Simulation summary

At the PBE level, rock-salt CaS (Fm-3m) (at 3 GPa) shows a mean linear thermal expansion coefficient at 300 K of 11.56 10⁻⁶/K, a mean Grüneisen parameter at 300 K of 1.403, a heat capacity at constant pressure at 300 K of 46.40 J/(mol K) and an entropy at 298.15 K of 54.52 J/(mol K). When CaS (Fm-3m) at ambient pressure is measured, the heat capacity is 47.4 J/(mol K) (single crystal, 298 K) and the standard entropy is 13.5 cal/(mol K) (crystalline solid, 298.15 K, low-temperature calorimetry). When CaS (cubic, Fm-3m) at ambient pressure is measured, the linear thermal expansion coefficient is 14.8 10⁻⁶/K (273 to 1123 K).
At the PBEsol level, AsCdK (P4/nmm) shows an entropy at 298.15 K of 127.71 J/(mol K).
According to PET-OMAD-S (machine-learned potential), AgLaSb2 (P4/nmm) (pressure: 2 GPa) has a lowest optical phonon at the zone centre (negative if imaginary) of 49.40 cm⁻¹, a mean linear thermal expansion coefficient at 300 K of 14.40 10⁻⁶/K, a mean Grüneisen parameter at 300 K of 1.871, a heat capacity at constant pressure at 300 K of 100.04 J/(mol K) and an entropy at 298.15 K of 181.44 J/(mol K). When AgLaSb2 (P4/nmm) at ambient pressure is measured, the linear thermal expansion coefficient is 15 10⁻⁶/K (single crystal, 300 K, capacitive dilatometry of Bud'ko et al.).
According to a learned potential, quasi-harmonic to first order, at constant pressure, on a structure that the potential relaxed and DFT didn't, Mg2CoMoO6 (R3) has a heat capacity at constant pressure at 300 K by a learned potential of 190 J/(mol K).
According to PET-OMAD-S (machine-learned potential), KSe2Y (R-3m) has an entropy at 298.15 K of 156.40 J/(mol K).
According to PBEsol, geikielite (MgTiO3) (R-3) (at 7.5 GPa) has a lowest optical phonon at the zone centre (negative if imaginary) of 233.5 cm⁻¹, a mean linear thermal expansion coefficient at 300 K of 6.141 10⁻⁶/K, a mean Grüneisen parameter at 300 K of 1.246, a heat capacity at constant pressure at 300 K of 89.85 J/(mol K) and an entropy at 298.15 K of 70.35 J/(mol K). When MgTiO3 (R-3) at ambient pressure is measured, the linear thermal expansion coefficient is 9.2 10⁻⁶/K (313 to 673 K, commercial dielectric ceramic grade), the heat capacity is 91.88 J/(mol K) (298 K) and the standard entropy is 74.56 J/(mol K) (298.15 K, low-temperature calorimetry).
At the PBEsol, quasi-harmonic to first order, at constant pressure, with the electrons' part, if any level, Tl2YCuTe3 (P63/mmc) shows a heat capacity at constant pressure at 300 K by PBEsol of 175.0 J/(mol K).
According to PBEsol, TaN (tantalum(III) nitride) (I41md) has a lowest optical phonon at the zone centre (negative if imaginary) of 168.1 cm⁻¹, a mean linear thermal expansion coefficient at 300 K of 4.209 10⁻⁶/K, a thermal expansion coefficient across the c axis at 300 K of 4.310 10⁻⁶/K, a thermal expansion coefficient along the c axis at 300 K of 4.005 10⁻⁶/K, a mean Grüneisen parameter at 300 K of 1.579 and a heat capacity at constant pressure at 300 K of 37.44 J/(mol K). In experiments on TaN (hcp), the linear thermal expansion coefficient is 3.6 10⁻⁶/K. In experiments on TaN (hexagonal), the heat capacity is 40.6 J/(mol K) (298 K). In experiments on TaN (phase not stated), the linear thermal expansion coefficient is 3.6 10⁻⁶/K (300 to 973 K) and the linear thermal expansion coefficient is 3.6 10⁻⁶/K (294 to 977 K, approximate).
According to PBEsol, quasi-harmonic to first order, at constant pressure, with the electrons' part, if any, TiP2S6 (Fdd2) has a heat capacity at constant pressure at 300 K by PBEsol of 189.9 J/(mol K).
According to PBEsol, rock-salt rubidium bromide (RbBr) (pressure: 4.5 GPa) has a heat capacity at constant pressure at 300 K of 49.58 J/(mol K) and an entropy at 298.15 K of 94.94 J/(mol K). Experimentally, RbBr (Fm-3m) at ambient pressure has a heat capacity of 52.8 J/(mol K) (298.15 K, evaluated compilation) and a standard entropy of 110 J/(mol K) (298.15 K, evaluated compilation).
According to PBEsol, harmonic, at constant volume, Os2AlSi (Fm-3m) has a harmonic heat capacity at 298 K by PBEsol of 88.8 J/(mol K).
According to PBEsol, harmonic, Li8Sb2Se (I4/mmm) has a ratio of the lowest phonon gap's upper edge to its lower (1 if there is no gap) by PBEsol of 1.21, a zero-point energy by PBEsol of 44.5 meV per atom, a vibrational entropy at 298 K by PBEsol of 297 J/(mol K) and a harmonic heat capacity at 298 K by PBEsol of 241 J/(mol K).
According to r2SCAN, harmonic, TiN (titanium(III) nitride) (P63/mmc) has a ratio of the lowest phonon gap's upper edge to its lower (1 if there is no gap) by r2SCAN of 1.15, a zero-point energy by r2SCAN of 73.8 meV per atom and a vibrational entropy at 298 K by r2SCAN of 29.4 J/(mol K). In the lab, TiN (Fm-3m) shows a standard entropy of 7.24 cal/(mol K) (S(298.15 K) - S(0 K)).
At the PBEsol, quasi-harmonic to first order, at constant pressure, with the electrons' part, if any level, Na2CaZn3As4 (Imm2) shows a heat capacity at constant pressure at 300 K by PBEsol of 247 J/(mol K).
According to PBEsol, L12 Cu3Pt has a lowest optical phonon at the zone centre (negative if imaginary) of 143.8 cm⁻¹, a mean linear thermal expansion coefficient at 300 K of 11.39 10⁻⁶/K, a mean Grüneisen parameter at 300 K of 2.095, a heat capacity at constant pressure at 300 K of 97.68 J/(mol K) and an entropy at 298.15 K of 135.20 J/(mol K).
According to PBEsol, harmonic, AcSb (Fm-3m) has a top of the phonon spectrum by PBEsol of 125 cm⁻¹, a most imaginary phonon (negative, or 0 if there is none) by PBEsol of 0 cm⁻¹, a lowest optical phonon at Γ (negative if imaginary) by PBEsol of 103 cm⁻¹, a harmonic heat capacity at 298 K by PBEsol of 49.0 J/(mol K), a mean frequency of Sb's vibrations by PBEsol of 101 cm⁻¹ and a root-mean-square displacement of Sb along one axis at 298 K by PBEsol of 0.098 Å.